Crystal & Space group & System & Functional & Remark & Result & experimental value \\
\hline
TiYAl₂O₆ & I4̄2m, No. 121 & - & PBEsol & - & largest spin moment on one atom 0.855 μB & - \\
Li₆SrCa₂O₆ & R3̄, No. 148 & - & r2SCAN & - & mean electron effective mass 0.83 m_e & - \\
Ge3Mo4Se11 & P3 & - & HSE06 & - & calculated band gap 1.4 eV & - \\
Fe₆PdPt & P4/mmm, No. 123 & - & EAM (force field) & - & lowest optical phonon at the zone centre (negative if imaginary) 98.51 cm⁻¹ & - \\
GaBP₂ & P3m1, No. 156 & - & PET-OMAD-S (machine-learned potential) & - & shear modulus (Hill average) 66.99 GPa; Young's modulus (Hill average) 166.2 GPa; elastic constant C11 182.8 GPa; elastic constant C12 69.43 GPa; elastic constant C13 41.86 GPa; elastic constant C33 298.5 GPa & - \\
Fe6GaAl & P4/mmm & - & r2SCAN & - & density 7.42 g/cm³; energy above competing phases 4 meV/atom; cohesive energy 4.45 eV/atom; states at Fermi level 0.40 per eV per atom & - \\
cubic Laves phase GdRh₂ & - & - & r2SCAN & - & density 11.33 g/cm³; energy above competing phases -105 meV/atom; cohesive energy 5.70 eV/atom; states at Fermi level 0.48 per eV per atom & - \\
zinc-blende AlAs & F-43m & -3.6% uniaxial strain along [110] & PBEsol & - & lowest optical phonon at the zone centre (negative if imaginary) 356.9 cm⁻¹; mean lattice thermal conductivity at 300 K 68.64 W/(m K); mean lattice thermal conductivity at 300 K with a single isotope of each element 68.64 W/(m K) & unstrained AlAs (F-43m): thermal conductivity = 91 W/(m K) (300 K, handbook value) \\
ordered AlP₀.₅Sb₀.₅ & P3m1, No. 156 & biaxial ε_∥ = -4.5%, (0001) plane & PBEsol & - & strain normal to the (0001) plane 2.473 % & - \\
NbVF₆ & P1̄, No. 2 & - & r²SCAN+U & - & calculated least direct gap 0.60 eV & - \\
A15 V₃Co & - & - & LAK & doubtful: a missing or small moment may come from starting with too little spin, or none & density of states within about 0.2 eV of the Fermi level 0.598 states/eV per atom & - \\
WTaC2 & Pmm2 & - & PW91 & - & calculated band gap 0.0 eV & - \\
K₃ReH₆ & Fm3̄m, No. 225 & - & r2SCAN & - & density 3.30 g/cm³; energy above competing phases 160 meV/atom; cohesive energy 2.55 eV/atom & - \\
K3PtC2 & P-31m & - & r2SCAN & - & volume 30 Å³/atom & - \\
Ir₂S₃ (iridium(III) sulfide) & Pbcn, No. 60 & - & r2SCAN & - & shear modulus 107 GPa; Young's modulus 269 GPa & - \\
IrSnAs & Pmn2₁, No. 31 & - & r2SCAN & - & density 11.03 g/cm³; energy above competing phases 81 meV/atom; cohesive energy 4.76 eV/atom; states at Fermi level 0.07 per eV per atom & - \\
ZnCoSi₂O₆ & R3, No. 146 & - & r²SCAN+U & - & calculated least direct gap 3.37 eV & - \\
KH₂PO₃S & Cm, No. 8 & biaxial ε_∥ = +1%, (010) plane & PBE0@PBE & - & calculated band gap 6.7 eV & - \\
Pb₃SnSeTe₃ & P4/mmm, No. 123 & - & SevenNet-0 (machine-learned potential) & - & bulk modulus 40 GPa & - \\
ordered In₀.₅Ga₀.₅S & R3m, No. 160 & free-standing 2D crystal, 2L & PBE+D3(BJ) & - & cleavage energy 0.3 J/m2 & - \\
CaCr₂Te₄ & Fd3̄m, No. 227 & - & r2SCAN & - & largest atomic moment 3.29 μB; magnetisation 0.32 T; lead of parallel spins over the best other order 35 meV per magnetic atom & - \\
cubic CsSrCl3 & Pm-3m & - & PBE0 & - & volume 37 Å³/atom & - \\
lithium-doped ZnSe with a dopant concentration of 10^16 cm⁻³, annealed at 450 °C after growth at 1000 °C, an anion share of 0.55 and a hydrogen partial pressure of 10^0 bar & - & - & r²SCAN & - & log10 of the holes per cm³ 17.08; log10 of the compensating charge per cm³ 12.61; log10 of the solubility per cm³ 20.53; supersaturation -1.42 eV & - \\
rocksalt calcium oxide & Fm3̄m, No. 225 & at a pressure of 10 GPa & PBE0 & - & calculated band gap 6.4 eV & CaO (Fm-3m) at ambient pressure: band gap = 7.0 eV \\